| Compound | Space group | System | Method | Remark | Result | experiment |
|---|---|---|---|---|---|---|
| ScTiAu4Al2 | P4/mmm | - | r²SCAN | - | Ti quadrupolar coupling magnitude 1.48 MHz; highest Ti NQR frequency 0.317 MHz | - |
| tetragonal LaOF(100) deposited on tetragonal AlInP2(100) [zincblende (110)] | - | - | r2SCAN+rVV10 with HSE06 band edges | - | band offset VBM(film) − VBM(substrate) -2.82 eV; band offset CBM(film) − CBM(substrate) 1.39 eV | - |
| NbCoSi | F-43m | - | N12-SX | - | calculated band-gap energy 1.7 eV | - |
| RbTlNiBr4 | P21/m | - | r2SCAN+U+rVV10 | - | net magnetic moment μ 0.0 Bohr magnetons per atom | - |
| B2 RhAl | Pm-3m | - | BEEF-vdW, with its ensemble's spread | - | formation energy -1.1 eV/atom | formation enthalpy -212.7 kJ/mol (powder, direct synthesis calorimetry) |
| Sr2CdSeO6 | Fm-3m | - | BEEF-vdW | - | lowest Γ-point phonon frequency excluding acoustic modes (imaginary reported as negative) -168.3 cm⁻¹ | - |
| Cs2PbMnBr6 | P-3m1 | - | r2SCAN+U+rVV10 | - | Vzz(Mn) 0.32 ×10²¹ V/m²; quadrupole asymmetry parameter for manganese 0.00; Mn quadrupolar coupling magnitude 2.55 MHz; highest Mn NQR frequency 0.766 MHz; Vzz(Br) -10.7 ×10²¹ V/m²; quadrupole asymmetry parameter for bromine 0.25 | - |
| Hf3Zr3ZnBi2 | P-62m | - | r²SCAN | - | Fermi-level DOS projected onto Hf 5d orbitals (per eV per Hf atom) 0.52; Fermi-level DOS projected onto Zr 4d orbitals (per eV per Zr atom) 0.73; Fermi-level DOS projected onto Zn 3d orbitals (per eV per Zn atom) 0.027; Fermi-level DOS projected onto Bi 6s orbitals (per eV per Bi atom) 0.004; Fermi-level DOS projected onto Bi 6p orbitals (per eV per Bi atom) 0.055 | - |
| La2Ni4ZnAs3 | P-4m2 | - | r²SCAN | - | interband part of Im ε(ω) at a photon energy of 0.5 eV 71; interband part of Im ε(ω) at a photon energy of 0.75 eV 29; interband part of Im ε(ω) at a photon energy of 1 eV 20; interband part of Im ε(ω) at a photon energy of 1.25 eV 21; interband part of Im ε(ω) at a photon energy of 1.5 eV 15; interband part of Im ε(ω) at a photon energy of 2 eV 12 | - |
| InGaPAs | Pmm2 | - | r²SCAN | - | formation energy -0.4 eV/atom | - |
| InVO3 | Pnma | start: r²SCAN | G0W0 from r2SCAN | - | CBM spin splitting (G0W0, r²SCAN starting point) 0.00 eV; exchange splitting of the valence band maximum from G₀W₀ on top of r²SCAN 0.00 eV | - |
| Ti2SbS6 | C2/m | - | r2SCAN+rVV10 | - | calculated band-gap energy 0.0 eV | - |
| R-3m PtCoO2(0001) on P-6m2 InSe(0001), fit 2 | - | - | r2SCAN+rVV10 | this method failed a lab check: work of separation | work of separation 1.98 J/m^2 | - |
| LiPbRhF6 | P-31c | - | r2SCAN shifted to the HSE06 gap | - | long-wavelength index of refraction 1.69; optical dielectric constant 2.84; refractive index at 589 nm 1.71; optical anisotropy Δn in the long-wavelength limit 0.018; birefringence at a wavelength of 589 nm 0.021; Abbe coefficient 34 | - |
| SrZnO2 | P3121 | - | r²SCAN | - | root-mean-square displacement of strontium along the c axis at 298 K 0.118 Å; u_rms,⊥c(Sr, 298 K) 0.108 Å; root-mean-square displacement of zinc along the c axis at 298 K 0.094 Å; u_rms,⊥c(Zn, 298 K) 0.094 Å; root-mean-square displacement of oxygen along the c axis at 298 K 0.119 Å; u_rms,⊥c(O, 298 K) 0.113 Å | - |
| NbOF3 | P-421m | - | r2SCAN+rVV10 shifted to the HSE06 gap | - | direct-transition absorption onset at α = 1 × 10⁴ cm⁻¹ 5.76 eV; calculated absorption onset relative to the band gap 0.23 eV; direct-transition absorption onset at α = 10 × 10⁴ cm⁻¹ 5.81 eV; α_direct at λ = 589 nm 0.00 per μm; ideal solar conversion efficiency of a 0.5 micron thick PV cell without phonon-assisted absorption 0.0 % | - |
| Ho on BeTe(001) | - | - | r2SCAN with HSE06 band edges | this method failed a lab check: a barrier's change between two contacts on one III–V crystal; this method failed a lab check: a barrier's change between two nitrides or other such compounds on Si or Ge; 4f levels left out | electron Schottky barrier 0.90 eV; hole Schottky barrier 1.51 eV | - |
| Rh on top of Ga2AsSb(001) | - | - | r2SCAN with HSE06 band edges | this method failed a lab check: a barrier's change between two contacts on one III–V crystal; this method failed a lab check: a barrier's change between two nitrides or other such compounds on Si or Ge | electron Schottky barrier 0.20 eV; hole Schottky barrier 0.21 eV | - |
| Zn2TeSe | P-4m2 | Te on Zn's site | r2SCAN+rVV10 with HSE06 band edges | - | double acceptor level (2-/-) above Ev 1.56 eV; double acceptor level (2-/-) below Ec 0.43 eV | - |
| HfTa3C2N2 | P3m1 | - | GGA-PBEsol | doubtful: the average over energy may be far from the value at the Fermi level itself, and can even change the other way | DOS within ~0.2 eV of EF 0.456 states/eV per atom | - |
| Pt3Sn(111)–single-layer WSi2N4 interface | - | - | r2SCAN+rVV10 with HSE06 band edges | this method failed a lab check: a barrier's change between two contacts, against spectra | electron Schottky barrier 1.32 eV; hole Schottky barrier 1.37 eV | - |
| Ca3In4Sn | Cmcm | - | r²SCAN | - | ħω_p (intraband, unscreened) 2.36 eV; minimum Drude plasma frequency over polarization directions 1.91 eV; lowest volume plasmon energy Ep 11.62 eV; solar absorptance αs (opaque) 43 %; visible transmittance T_vis at a film thickness of 10 nm 16 %; energy width ΔE of the hyperbolic window 0.00 eV | - |
| Na4Pu3AsS8 | R-3m | - | r2SCAN shifted to the HSE06 gap | - | long-wavelength index of refraction 2.47; optical dielectric constant 6.11; refractive index at 589 nm 2.75; optical anisotropy Δn in the long-wavelength limit 0.333; birefringence at a wavelength of 589 nm 0.556; direct-transition absorption onset at α = 1 × 10⁴ cm⁻¹ 2.28 eV | - |
| MnFeCo2Pd6 | P21/m | on the lattice of MnFeCo2Ni6 | HSE06 | - | calculated band-gap energy 0.0 eV | - |